formula & symmetry & system & method & remark & result & observed \\
\hline
Cs$_{5}$MnO$_{4}$ & P$\bar{1}$ & - & r2SCAN & - & calculated density 4.79 g/cc; cohesive energy 3.24 eV atom⁻¹ & - \\
CdI2-type magnesium bromide & - & nanosheet, 2 layers & PET-OMAD-S+D3(BJ) (machine-learned potential) & - & energy of cleavage 0.32 J m-2 & - \\
tantalum metal (Ta) & Im$\bar{3}$m & - & r2SCAN & - & near-Fermi-level density of states (DOS, window half-width ≈ 0.2 eV) 1.282 states/eV per atom; average v$_{F}$ 6.118 10⁵ m/s & - \\
K$_{4}$CdP$_{2}$ & R$\bar{3}$m & - & r2SCAN+rVV10 & without LO-TO splitting & highest optical phonon frequency at Γ 349 1/cm & highest zone-centre phonon = 355 cm⁻¹ (powder, far-infrared absorption) \\
Cs$_{2}$SrBr$_{2}$Cl$_{2}$ & I4/mmm & - & r2SCAN+rVV10 & - & calculated E$_{g}$^dir 5.15 eV & - \\
Zr2Cu & I4/mcm & - & r2SCAN & - & calculated density 7.17 g/cc; cohesive energy 5.20 eV atom⁻¹; N(E$_{F}$) 1.299 per eV per atom & - \\
Mg(SeCN)$_{2}$ & C2/m & - & r2SCAN & - & high-frequency dielectric constant 3.45 & - \\
Ge3N4 & - & (0001) film, about 8 Å thick & PBE0@PBE & - & IP 7.15 eV & - \\
LiBeAlN$_{2}$ & P2$_{1}$/c & - & HSE06 & - & calculated E$_{g}$^dir 4.80 eV & - \\
Gd2RuC2Br & Amm2 & - & r2SCAN+rVV10 & - & calculated density 7.52 g/cc; cohesive energy 6.07 eV atom⁻¹; N(E$_{F}$) 0.26 per eV per atom & - \\
Cu$_{5}$AuTa$_{2}$Se$_{8}$ & P$\bar{4}$2m & - & r2SCAN+rVV10 & - & average volume per atom 22.9 Å^3/atom & - \\
WMo$_{3}$O$_{12}$ & Cm & nanosheet, 2 layers & rev-vdW-DF2 & - & energy of cleavage 0.29 J m-2 & - \\
ZrAg$_{2}$Zn & Fm$\bar{3}$m & on the lattice of ZrCu2Zn & r2SCAN+rVV10 & - & near-Fermi-level density of states (DOS, window half-width ≈ 0.2 eV) 0.279 states/eV per atom; average v$_{F}$ 6.653 10⁵ m/s & - \\
LaCuTeS & P21/c & - & r2SCAN & - & relative coherence contribution to the lattice thermal conductivity at 300 K (BTE, r2SCAN) 8 %; r2SCAN anisotropy ratio (max/min) of the lattice thermal conductivity κ$_{L}$ at 300 K 1.6; r2SCAN phonon thermal conductivity κ$_{ph}$ in the direction of poorest heat conduction at 300 K 1.38 W/m-K; r2SCAN average phonon linewidth-to-frequency ratio at 300 K 2.3 %; LTC in the direction of easiest heat flow at 300 K from the phonon Boltzmann equation at the r2SCAN level 2.24 W/m-K; phonon MFP at 50% of cumulative κ$_{L}$ at 300 K from the Boltzmann transport equation with r2SCAN 27.8 nm & - \\
actinium trihydride (AcH$_{3}$) & P6$_{3}$/m & - & r2SCAN & - & decomposition energy (negative if stable) 111 meV atom⁻¹ & - \\
B2 ScRu & Pm$\bar{3}$m & - & PBEsol & - & bulk elastic modulus 157 GPa & - \\